Computed values

Formula & Space group & Method & Remark & Result & measured \\
\hline
amorphous Ge28Si24As8Se40 & - & r²SCAN+rVV10 & a learned potential made the glass & mass density 4.15 g/cc & - \\
Bi$_{10}$Te$_{3}$ & R$\bar{3}$m & r²SCAN+D4 & - & ρ 8.84 g/cc; E$_{hull}$ (compound itself excluded from the hull) 6 meV per atom; DOS at the Fermi level 0.06 per eV per atom & - \\
sodium bismuth disulfide (NaBiS$_{2}$) & Fd$\bar{3}$m & DFT (r2SCAN) & - & ρ 5.15 g/cc; E$_{hull}$ (compound itself excluded from the hull) -97 meV per atom & - \\
Sc5In2O2 & Imma & DFT (r2SCAN) & - & ρ 4.70 g/cc; E$_{hull}$ (compound itself excluded from the hull) 60 meV per atom; cohesive energy 5.09 eV per atom; DOS at the Fermi level 0.56 per eV per atom & - \\
a-Si$_{0.82}$Y$_{0.18}$O$_{0.955}$N$_{0.637}$ & - & a learned potential & - & mass density 3.164 g/cc; number density n 78.090 atoms/nm³; mean cation co-ordination number 4.433 & - \\
amorphous 80.2ZnO·15.6Ga$_{2}$O$_{3}$·4.2In$_{2}$O$_{3}$ & - & r²SCAN+rVV10 & a learned potential made the glass & mass density 5.467 g/cc; elastic modulus (E) 87.867 GPa; mean number of nearest neighbours around a cation 4.282; avg. bond length 1.970 Å; energy of formation -1.682 eV per atom & - \\
Co$_{12}$Ti$_{2}$P$_{7}$ & P$\bar{6}$ & DFT (r2SCAN) & - & ρ 7.29 g/cc; E$_{hull}$ (compound itself excluded from the hull) -5 meV per atom; cohesive energy 4.93 eV per atom; DOS at the Fermi level 0.40 per eV per atom & - \\
amorphous 60SnO$_{2}$·28.9MgO·11.1Ga$_{2}$O$_{3}$ & - & r²SCAN+rVV10 & a learned potential made the glass & mass density 5.68 g/cc & - \\
MnWSiS6 & Pc & r²SCAN+rVV10 & - & ρ 3.90 g/cc; E$_{hull}$ (compound itself excluded from the hull) 26 meV per atom; cohesive energy 4.70 eV per atom & - \\
amorphous Ge25As15Te60 & - & r²SCAN+rVV10 & a learned potential made the glass & mass density 5.33 g/cc & - \\
rock-salt ZnO & Fm-3m & rev-vdW-DF2 & - & ρ 6.765 g/cc; a 4.307 Å & density = 6.91 g/cm³ (rock salt), a = 4.28 Å (powder, energy-dispersive synchrotron X-ray diffraction) \\
amorphous Si64Al36 oxynitride with 13% N & - & a learned potential & - & mass density 2.525 g/cc; number density n 75.455 atoms/nm³; mean cation co-ordination number 4.082 & - \\
In8Sn2Bi & C2/m & DFT (r2SCAN) & - & ρ 7.39 g/cc & - \\
CdBaSbCl & P4/nmm & DFT (r2SCAN) & - & ρ 5.52 g/cc; E$_{hull}$ (compound itself excluded from the hull) 24 meV per atom; cohesive energy 3.26 eV per atom & - \\
amorphous 75ZnO·25In$_{2}$O$_{3}$ & - & r²SCAN+rVV10 & a learned potential made the glass & mass density 6.16 g/cc & - \\
C$_{3}$H & R$\bar{3}$m & r²SCAN+rVV10 & - & ρ 2.55 g/cc; E$_{hull}$ (compound itself excluded from the hull) 59 meV per atom; cohesive energy 6.39 eV per atom & - \\
Al$_{2}$TlRbO$_{4}$ & Pmn2$_{1}$ & DFT (r2SCAN) & - & ρ 5.44 g/cc; E$_{hull}$ (compound itself excluded from the hull) 8 meV per atom; cohesive energy 5.22 eV per atom & - \\
Ga$_{3}$B$_{5}$N$_{7}$P & P3m1 & DFT (r2SCAN) & - & ρ 4.689 g/cc; ⟨d$_{NN}$⟩ 1.636 Å; a 2.889 Å; c lattice constant 19.21 Å; average distance from the B site to its first coordination shell 1.685 Å & - \\
Co$_{40}$Fe$_{40}$Hf$_{20}$ amorphous alloy & - & DFT (r2SCAN) & a learned potential made the glass; some cells are partly ordered & mass density 10.2 g/cc & - \\
InAlB$_{2}$O$_{6}$ & C2 & DFT (r2SCAN) & - & ρ 4.52 g/cc; E$_{hull}$ (compound itself excluded from the hull) 66 meV per atom; cohesive energy 6.11 eV per atom & - \\
Sn$_{2}$MgO$_{3}$ & Pnma & DFT (r2SCAN) & - & ρ 5.47 g/cc; E$_{hull}$ (compound itself excluded from the hull) 101 meV per atom; cohesive energy 4.62 eV per atom & - \\
a-Ga$_{13}$Se$_{87}$ & - & r²SCAN+rVV10 & a learned potential made the glass & mass density 4.38 g/cc & - \\
Sn$_{6}$Ba$_{2}$Li & P$\bar{3}$m1 & DFT (r2SCAN) & - & ρ 6.10 g/cc; E$_{hull}$ (compound itself excluded from the hull) 35 meV per atom; cohesive energy 3.30 eV per atom; DOS at the Fermi level 0.40 per eV per atom & - \\
GaLa$_{8}$Ge$_{5}$ & I$\bar{4}$ & DFT (r2SCAN) & - & ρ 6.18 g/cc & - \\